Ba$_2$MgAu$_3$As$_4$ (P$\bar{4}$m2, no. 115) / r²SCAN / volumetric mass density 8.41 g cm⁻³
Ba$_2$TiSnS$_6$ (P4mm, no. 99), -1.6% isotropic strain within the (001) plane / r²SCAN / lattice constant a 6.606 Å / c-axis length 5.906 Å / volumetric mass density 4.082 g cm⁻³ / mean distance to the closest neighbouring atom 2.513 Å / minimum first-shell coordination distance d$_{min}$ of Ti 2.206 Å / maximum distance from Ti to its first-shell neighbors 2.407 Å
Na5LiAl2F12 (R3) / r²SCAN / ε$_{inf}$ 1.85 / lowest zone-centre optical mode frequency 65 cm-1 / highest Γ-point phonon frequency including LO–TO splitting 688 cm-1 / mean infrared-active phonon frequency 103 cm-1
Li$_2$CdSnS$_4$ (C2/m, no. 12) / HSE06 / calculated direct gap E$_g$^dir 2.72 eV / calculated band gap in the presence of spin-orbit coupling 2.72 eV; vs measured: Li2CdSnS4 (Pmn21): band gap 3.26 eV (powder, diffuse reflectance); Li2CdSnS4 (orthorhombic, Pmn21): band gap 3.26 eV
AgAu$_{12}$Al$_6$ (R$\bar{3}$, no. 148) / r²SCAN / real part of the dielectric constant at a wavelength of 633 nm -15 / ε″(633 nm) 18
Y$_6$WO$_{12}$ (R$\bar{3}$, no. 148), erbium substitutional on yttrium (ErY), growth conditions giving the lowest defect formation energy / r²SCAN with HSE06 band edges (remark: further charges may be stable) / ΔH$_f$ (E$_F$ = E$_{VBM}$ + E$_g$/2) 0.10 eV
VRh3 (P63/mmc) / r²SCAN / absorption cross section per unit volume of a small sphere in water from 400 to 700 nm 5.2 μm²/μm³ / absorption cross section per unit volume of a small sphere in water from 700 to 1350 nm 2.0 μm²/μm³
dolomite-type CaSn(BO$_3$)$_2$ / derived from HSE06, and from the study of self-trapping (r²SCAN, with the carrier's self-interaction removed), with any spin-orbit correction / calculated band gap (including any spin-orbit correction) minus the self-trapped electron level depth 3.61 eV
Hf6CoAs2 (P-62m) / r²SCAN / reflectivity at 450 nm 47 % / reflectivity at 550 nm 48 % / reflectivity at 633 nm 57 % / reflectivity at 650 nm 58 %
CsNpSn$_2$Br$_8$ (P$\bar{1}$, no. 2) / r²SCAN+rVV10 / modulus of the Np atomic spin moment with SO coupling 3.61 μB / net spin magnetic moment including spin–orbit interaction 3.88 μB per formula unit
Ca$_5$In$_2$Sb$_6$ (Pbam, no. 55), 300 K / r²SCAN+rVV10 / frequency at which the normalised accumulated lattice thermal conductivity for 100 nm crystallites reaches 50% 43 cm-1 / frequency at which the normalised accumulated lattice thermal conductivity for 100 nm crystallites reaches 90% 101 cm-1
CuAu-ordered GaAlN$_2$, pressurized to 16 GPa / GGA-PBEsol / dilatation ΔV/V -6.838 %
CaSi(BO$_3$)$_2$ (R$\bar{3}$, no. 148), silicon-on-boron antisite defect (SiB) / r²SCAN with HSE06 band edges / transition level ε(+/−) measured from the VBM 5.84 eV / transition level ε(+/−) measured down from the CBM 2.01 eV
LaY$_2$Al$_3$O$_9$ (Cm, no. 8) / PBE0 / calculated E$_g$ (direct) 4.529 eV
ScSbSe$_3$ (R3m, no. 160) / r²SCAN+rVV10 / formation enthalpy -1.09 eV atom⁻¹
gadolinium nickelate (R$\bar{3}$c, no. 167) / r²SCAN+U (remark: metallic, and in good metals electrons carry most of the heat) / B/G ratio 2.43 / longitudinal elastic wave velocity (v$_l$) 5.96 km s⁻¹ / transverse sound velocity 3.07 km s⁻¹ / average speed of sound 3.44 km s⁻¹ / Debye temperature θ$_D$ 464 K / κ$_L$,min 1.4 W m-1 K-1
CaIn$_4$Se$_7$ (Pmn2$_1$, no. 31) / r²SCAN+rVV10 / bulk modulus K 19 GPa
I4/mmm NbGa3(001) on I41md NbP(001) / r²SCAN+rVV10 / shortest film–substrate distance 2.64 Å
NH$_4$Fe(HAsO$_4$)$_2$ (P$\bar{1}$, no. 2) / r²SCAN+U / density of states effective mass for electrons 24 m₀ / N$_C$ (300 K) 2.9e+21 cm⁻³ / ΔE to next CB (same spin) 0.00 eV / hole effective mass 32 m₀ / hole density-of-states effective mass 14 m₀ / effective density of states for holes at T = 300 K 1.3e+21 cm⁻³
silicon disulfide (P2$_1$/c, no. 14), silicon-on-sulfur antisite defect (SiS), site multiplicity 4, Wyckoff letter e, coordinates 0.23 0.61 0.51 / DD-RSH-CAM (remark: further charges may be stable) / transition level ε(+/0) measured from the VBM 1.92 eV / donor ionization energy (+/0) 3.03 eV / acceptor ionization energy (0/−) 3.33 eV / transition level ε(0/−) measured down from the CBM 1.63 eV / transition level ε(−/2−) measured from the VBM 4.83 eV / transition level ε(−/2−) measured down from the CBM 0.13 eV
CaNi$_2$Sb$_2$ (P4/nmm, no. 129) / r²SCAN / ρλ along the worst axis 22.1 ×10⁻¹⁶ Ω m²
Zr$_2$GeSi (P2$_1$/m, no. 11) / r²SCAN / reflectivity at 450 nm 44 % / reflectivity at 550 nm 46 % / reflectivity at 633 nm 52 % / reflectivity at 650 nm 53 %
Ca2PO3N (Pnma), neutral Ca vacancy, site 4c at 0.16 0.25 0.58, Ca-rich / r²SCAN / formation energy 7.44 eV
CdC7H2O6·3H2O (P1), electrons / HSE06 + SOC (remark: The electrons are so heavy that they may hop rather than move in bands, which the calculation assumes) / maximum power factor divided by relaxation time at 300 K 8.5 ×10¹⁰ W/(m K² s) / maximum power factor divided by relaxation time at 600 K 11 ×10¹⁰ W/(m K² s) / maximum power factor divided by relaxation time at 900 K 9.7 ×10¹⁰ W/(m K² s)